Calculated properties

Ta4IrRhCo2 (Amm2)
functional: DFT (r2SCAN)
V/N: 15.1 Å3/atom

Ruddlesden-Popper Ba2SnO4
functional: rigid-ion Morse (force field)
V/N: 16.4 Å3/atom
experiment: volume = 16.17 Å³/atom (diffraction)

monoclinic Ge3Se4 (C2/m), biaxial ε_∥ = +0.8%, (010) plane
functional: DFT-PBEsol
V/N: 22.5 Å3/atom

monoclinic Na2SnSiO4(CO3) (P21/m)
functional: DFT (r2SCAN)
V/N: 13.1 Å3/atom

orthorhombic Na2ZnBr4 (Cmmm), biaxial ε_∥ = +1%, (001) plane
functional: DFT (r2SCAN)
V/N: 28.2 Å3/atom
experiment: unstrained Na2ZnBr4 (Pnma): volume = 29.81 Å³/atom (diffraction)

triclinic RaOs2F12 (P-1)
functional: r2SCAN+rVV10
V/N: 14.2 Å3/atom

tetragonal Rh2CuSi2 (P4/mbm)
functional: DFT (LDA)
V/N: 12.8 Å3/atom

monoclinic BaCr2Te4 (P21/m)
functional: DFT (r2SCAN)
V/N: 32.8 Å3/atom